Computed values

BaSr2O3 (Immm, orthorhombic) by HSE06 => theoretical E_g 3.92 eV
La7Ga3N2 (Cmmm) by r2SCAN => theoretical E_g 0.00 eV
Sc3VO4Br4 (Fmm2, orthorhombic), pressurized to 1.5 GPa by vdW-DF => theoretical E_g 0.52 eV
CaLaTiO4 (Aem2, orthorhombic) by HSE06 => theoretical E_g 1.73 eV
trirutile zinc antimonate by HSE06 => theoretical E_g 2.77 eV; vs measured: band gap 3.31 eV (single crystal, 295 K, UV-vis absorption edge)
CrFe2CoP2 (Pmc2_1, orthorhombic) by HSE06 => theoretical E_g 0.38 eV
Na2Au2Se3S (Amm2) by HSE06 => theoretical E_g 1.39 eV
Zn3STe2 (P3m1, trigonal) by PBEsol => theoretical E_g 0.26 eV
ordered PdSe0.5S0.5 (P-4m2, tetragonal) by HSE06 => theoretical E_g 0.49 eV
NaHf4N5 (Immm, orthorhombic) by r2SCAN => theoretical E_g 0.00 eV
SbInS3 (R3c) by r2SCAN => theoretical E_g 1.43 eV
Ba2MgIn2As4 (C2/m, monoclinic) by HSE06 => theoretical E_g 0.62 eV
HfTaW2Si2 (Fmm2) by HSE06 => theoretical E_g 0.00 eV
cristobalite-type germanium dioxide (P4_12_12, tetragonal) by DD-RSH-CAM with spin-orbit coupling => theoretical E_g 8.19 eV; vs measured: GeO2 (rutile, P42/mnm): band gap 4.68 eV
CsYTe2 (P6_3/mmc, hexagonal), same cell size and shape as CsLaTe2 by r2SCAN => theoretical E_g 1.98 eV
Cd3BeO4 (Pnma, orthorhombic) by HSE06 => theoretical E_g 1.83 eV
Y8NiGa2 (C2/m, monoclinic) by r2SCAN => theoretical E_g 0.00 eV
β-RuP4 (P-1) by BLYP => theoretical E_g 1.03 eV; vs measured: band gap 0.64 eV (h, triclinic, powder, 400 to 550 K, thermal gap, twice the resistivity activation energy, resistivity vs temperature)
oxygen difluoride (Aea2, orthorhombic) by HSEsol => theoretical E_g 6.43 eV
C2Cl4N3P (Cmcm, orthorhombic), pressurized to 1.5 GPa by r2SCAN+D4 => theoretical E_g 3.83 eV
CdGe2O5 (P-1), (010) surface, 9.9 Å film by HSE06 => theoretical E_g 3.31 eV
KAc2(IO6)(O2) (P2/m, monoclinic) by r2SCAN => theoretical E_g 2.62 eV
ordered Cd0.2Mg0.6Zn0.2S0.4Te0.6 (Cm, monoclinic) by PBEsol => theoretical E_g 1.15 eV
Si2CGe (Pmm2, orthorhombic), under uniaxial strain of -2.25% in the [010] direction by optPBE-vdW => theoretical E_g 0.00 eV